DFT results

formula  symmetry  system  expt.  theory  remark  result
Zr3Sc4O12  R3  -  -  DFT-r2SCAN  -  ΔE_f -3.79 eV per atom
SnAgCu  F-43m  -  -  DFT-r2SCAN  -  C_abs/V of a small sphere in water (400–700 nm) 23 μm²/μm³; C_abs/V of a small sphere in water (700–1350 nm) 1.2 μm²/μm³
BaB6  Pm-3m  -  volume 11.11 Å³/atom (diffraction)  optB88-vdW  -  atomic volume 11.1 Å³ per atom
Ga–O glass (40 at.% Ga and 60 at.% O)  -  interstitial Ti atom (Ti_i)  -  DFT-HSE06  this method missed its lab check; a learned potential made the glass  std. dev. over sites, vertical level vs. VBM, +2 → +3 0.73 eV; std. dev. over sites, vertical level vs. VBM, +1 → +2 0.37 eV